Simulation summary

Crystal & Space group & Theory & Remark & Result \\
\hline
CrTiO4 & P2/c & r2SCAN+U & - & energy above the hull (EAH) 67 meV atom⁻¹; density ρ 4.61 g/cc \\
Li2FeV(P2O7)2 & P1 & r2SCAN+U & - & energy above the hull (EAH) 0.0 meV atom⁻¹; density ρ 3.00 g/cc \\
MgZn2CrN4 & Pmn21 & DFT (r2SCAN) & - & energy above the hull (EAH) 0.0 meV atom⁻¹; cohesion energy 3.89 eV/atom; density ρ 4.74 g/cc \\
Mn2IBr2F & P3m1 & r2SCAN+U+rVV10 & - & energy above the hull (EAH) 113 meV atom⁻¹; density ρ 4.84 g/cc; ΔE_f with SOC -1.457 eV/atom \\
Rb3LiOsO4 & C2/c & DFT (r2SCAN) & - & energy above the hull (EAH) 0.0 meV atom⁻¹; cohesion energy 4.13 eV/atom; density ρ 5.25 g/cc; ΔE_f with SOC -1.543 eV/atom \\
Sr6Au(CN2)2N3 & P21212 & DFT (r2SCAN) & - & energy above the hull (EAH) 0.0 meV atom⁻¹; cohesion energy 4.81 eV/atom; density ρ 4.94 g/cc; ΔE_f with SOC -0.874 eV/atom \\
FeH10C8O12 & P-1 & r2SCAN+U+rVV10 & - & energy above the hull (EAH) 195 meV atom⁻¹; density ρ 2.11 g/cc \\
Ba4Pu3O10 & I4/mmm & DFT (r2SCAN) & - & energy above the hull (EAH) 34 meV atom⁻¹; cohesion energy 5.96 eV/atom; density ρ 8.00 g/cc; ΔE_f with SOC -3.252 eV/atom \\
Gd2Be2GeO7 & P-421m & DFT (r2SCAN) & - & energy above the hull (EAH) 0.0 meV atom⁻¹; cohesion energy 6.37 eV/atom; density ρ 6.39 g/cc \\
RbKBe2Cl6 & C2/c & r2SCAN+rVV10 & - & energy above the hull (EAH) 63 meV atom⁻¹; cohesion energy 3.68 eV/atom; density ρ 2.08 g/cc \\
Cs2Au2TiTe4 & C222 & r2SCAN+rVV10 & - & energy above the hull (EAH) 0.0 meV atom⁻¹; cohesion energy 3.51 eV/atom; density ρ 6.61 g/cc; ΔE_f with SOC -0.823 eV/atom \\
Cs3Ca2PuCl9 & P-3m1 & r2SCAN+rVV10 & - & energy above the hull (EAH) 20 meV atom⁻¹; cohesion energy 4.04 eV/atom; density ρ 3.58 g/cc; ΔE_f with SOC -2.531 eV/atom \\
LiYBr4 & P2/m & r2SCAN+rVV10 & - & energy above the hull (EAH) 15 meV atom⁻¹; cohesion energy 3.97 eV/atom; density ρ 3.95 g/cc \\
LaAcFeN3 & P21/m & DFT (r2SCAN) & - & energy above the hull (EAH) 131 meV atom⁻¹; cohesion energy 5.42 eV/atom; density ρ 7.18 g/cc; ΔE_f with SOC -1.005 eV/atom \\
Sr3CaIrO6 & R-3c & DFT (r2SCAN) & - & energy above the hull (EAH) 0.0 meV atom⁻¹; cohesion energy 5.45 eV/atom; density ρ 6.25 g/cc; ΔE_f with SOC -2.589 eV/atom \\
Eu2VMoO6 & P-1 & r2SCAN+U & One compound that might be among its lowest competing phases, Eu4Mo4O11 (from the Materials Project, space group Pbam, with 76 atoms in its primitive cell), went uncalculated, so the energy above the hull may be too low & energy above the hull (EAH) 21 meV atom⁻¹ \\